According to r²SCAN with HSE06 band edges, a Gd substitutional on Ba in Ruddlesden-Popper Ba2SnO4 has a ZPL (h⁺ capture at q = -1) of 3.88 eV, a d_FC (hole capture, initial charge state -1) of 0.79 eV, a mean phonon energy ħω for hole capture at q = -1 of 66 meV, a lower-bound estimate of the Huang–Rhys parameter S for hole trapping in charge state -1 of 12.1, a ΔE_b (classical, nonradiative hole capture, q = -1) of 3.00 eV and a luminescence peak if a centre of charge -1 captures a hole radiatively of 3.08 eV.
At the AMSET in r²SCAN with spin-orbit coupling level, cubic BSb (temperature: 300, carriers: electrons, doping: 19) shows a thermoelectric power from AMSET for 10¹⁹ electrons/cm³ at room temperature of -345 μV/K.
According to MS0, tetragonal MgPtAu6 in I4/mmm has a DOS within ~0.2 eV of E_F of 0.313 states/eV per atom.
According to DFT (r2SCAN), hexagonal UCo2Ga in P6_3/mmc has an elastic shear modulus of 52 GPa and a Young's modulus of elasticity of 134 GPa.
At the MACE-MPA-0 (machine-learned potential) level, tetragonal SrTa2Si2C in P4/mmm shows a formation energy per atom of -0.4 eV atom⁻¹.
At the DFT (r2SCAN) level, orthorhombic LaPd2Si in Cmcm shows a σ_abs/V for a small spherical nanoparticle in water at λ = 400–700 nm of 18 μm²/μm³ and a σ_abs/V for a small spherical nanoparticle in water at λ = 700–1350 nm of 6.9 μm²/μm³.
According to DFT (r2SCAN), orthorhombic MnCoPtNi in Pmmm ((001) biaxial strain, ε = -1.5%) (remark: without LO-TO splitting) has a highest phonon wavenumber at q = 0 (without LO–TO splitting) of 278 cm^-1.
According to hybrid DFT (HSE06), monoclinic PbV2O6 in C2/m has a computed band gap of 3.4 eV. As measured, PbV2O6 (Pnma) has a band gap of 2.6 eV.
According to DFT (r2SCAN), orthorhombic Cs2AuIF8 in Immm has an I quadrupolar coupling constant C_Q (absolute value) of 3895 MHz and a frequency of the uppermost I NQR line of 1169 MHz.
According to r²SCAN+rVV10, LaRh2(110) [Fd-3m] deposited on AlNbO4(110) [C2/m] (remark: this method failed a lab check: work of separation) has a work of separation (WoS) of 1.69 J/m^2.
At the DFT (r2SCAN) level, rhombohedral YFeNi2 in R-3m shows an yttrium 4d density of states at the Fermi energy per eV per yttrium atom of 0.44, an iron 3d density of states at the Fermi energy per eV per iron atom of 0.44 and a nickel 3d density of states at the Fermi energy per eV per nickel atom of 0.29.
According to DFT (r2SCAN), trigonal Y2ScPd3 in P-3m1 has a mean Y Bader volume of 15.1 Å³, a mean Sc Bader volume of 11.7 Å³ and a mean Pd Bader volume of 26.6 Å³.
According to DFT (PBEsol), orthorhombic Au2AgAl in Immm (remark: without LO-TO splitting) has a highest phonon wavenumber at q = 0 (without LO–TO splitting) of 235 cm^-1.
According to DFT (r2SCAN), Ni interstitial migration in ZnO (q = +2, unpaired electrons: 2) has a migration barrier within the (0 0 1) plane of 1.11 eV and an E_m (3D, upper bound) of 1.18 eV.
At the r²SCAN+rVV10 level, monoclinic C14H8ClCuN4 in P2/c shows a first-neighbor distance r(C–H) of 1.08 Å, a first-neighbor distance r(C–N) of 1.32 Å, a d_NN(C–C) of 1.38 Å, a first-neighbor distance r(Cu–N) of 2.02 Å and a first-neighbor distance r(Cu–Cl) of 2.28 Å.
According to hybrid DFT (HSE06), a Hg substitutional on Ga (next to 5 Ga, 1 Sn and 6 Ti) in tetragonal Ti4Ga5Sn in P4/m (1 of 15 replaced) (remark: doubtful: it includes the strain energy of another functional's geometry) has a substitution energy of 1.0 eV.
According to DFT (r2SCAN), orthorhombic Nb3MnB7 in Cmcm has a logarithmic volume derivative of the magnetic moment of 3.77 and a bulk modulus under hydrostatic loading of 277 GPa.
According to r²SCAN+rVV10, orthorhombic Pd2S3 in Cmcm has a density of states effective mass of holes of 1.3 m_e, a 300 K effective density of valence-band states N_V of 3.6e+19 cm^-3 and an energy separation ΔE to the next valence band of 0.53 eV.
According to r²SCAN+rVV10, cubic Fr2PCl7 in Fm-3m has a V_zz at the Fr nucleus of 0.00 ×10²¹ V/m² and a V_zz at the P nucleus of 0.00 ×10²¹ V/m².
At the r²SCAN+rVV10 level, the 2D heterostructure Cu2WS4/MoSi2N4 shows a binding energy between the layers of 15.5 meV/Å², an interlayer distance of 3.23 Å and an interface dipole barrier of 0.0804 eV.
At the r²SCAN+rVV10 level, monoclinic Rb2AcUS4 in P2/m shows a U spin moment magnitude (with SOC) of 2.47 Bohr magnetons and a total spin moment (SOC included) of 2.89 μB per formula unit.
According to HSE06 + spin-orbit coupling, orthorhombic LuIrSi in Pnma has an intrinsic S at room temperature of -8 μV/K, an intrinsic S at 600 K of -12 μV/K and an intrinsic S at 900 K of -13 μV/K.
At the DFT (r2SCAN) level, the (010) surface of CrSb2 in Pnnm (ending in half a plane of Cr over Sb) shows a Cr magnetic moment (topmost sites, within atomic spheres) of 3.80 Bohr magnetons.
According to Boltzmann equation in r²SCAN, monoclinic Cu3CoAl2O6 in C2/m (temperature: 300) has a lattice thermal conductivity (κ_xx + κ_yy + κ_zz)/3 at room temperature (r2SCAN, BTE) of 63.84 W m-1 K-1, a lattice thermal conductivity along the least conductive direction at room temperature (r2SCAN) of 48.5 W m-1 K-1, a κ_L,max/κ_L,min at room temperature (r2SCAN, BTE) of 1.91, an average relative linewidth ⟨Γ/ω⟩ at room temperature from the r2SCAN phonon Boltzmann equation of 1.51 % and a proportion of κ_L due to wave-like phonon tunnelling at room temperature (Boltzmann equation, r2SCAN) of 0.48 %.